With r²SCAN+U, we obtain for monoclinic RbCoCrCl6 (Cm, no. 8) a calculated bandgap of 1.61 eV.
With HSE06 hybrid DFT, we obtain for monoclinic potassium chlorate a calculated bandgap of 7.18 eV. Experiment gives it a band gap of 8.0 eV (reflection and photoemission yield spectra).
Calculations on monoclinic Li2YScO4 (P2/c, no. 13) with HSE06 hybrid DFT yield a calculated bandgap of 6.05 eV.
With PBE0@PBE, we obtain for rocksalt magnesium selenide (Fm-3m, no. 225) a calculated bandgap of 3.39 eV. Experimentally, MgSe (zinc blende, F-43m) has a band gap of 4.05 eV (300 K).
With DFT (PBE), we obtain for rock-salt CaO (Fm-3m) (+0.8% uniaxial strain along [111]) a calculated bandgap of 3.68 eV. Measurements on unstrained CaO (NaCl type, Fm-3m) find a band gap of 7.0 eV (approximate value).
With DFT-LDA, we obtain for tetragonal W2Al3 (I4/mmm, no. 139) a calculated bandgap of 0.00 eV.
Calculations on monoclinic RbScHfO4 (P21/m, no. 11) with HSE06 hybrid DFT yield a calculated bandgap of 5.75 eV.
With DD-r²SCANH with spin-orbit coupling, we obtain for orthorhombic RbNbB2O6 (Pmn21, no. 31) a calculated bandgap of 6.51 eV.
Calculations on tetragonal Al3PSb2 (I-4m2, no. 119) with HSE06@PBE yield a calculated bandgap of 1.47 eV.
With GW (G0W0@PBEsol), we obtain for cubic lead chloride (Fm-3m, no. 225) a calculated bandgap of 4.49 eV. In the lab, PbCl2 (orthorhombic, Pnma) shows a band gap of 4.86 eV (5 K, from n=1 and n=2 excitons, assumed hydrogenic, exciton series).
Calculations on cation-ordered rocksalt lithium orthoniobate with DD-r²SCANH with spin-orbit coupling yield a calculated bandgap of 6.78 eV.
Calculations on B1 strontium oxide (+1.5% biaxial strain in the (001) plane) with GW (G0W0@PBE) yield a calculated bandgap of 4.83 eV. In the lab, unstrained SrO (Fm-3m) shows a band gap of 5.7 eV.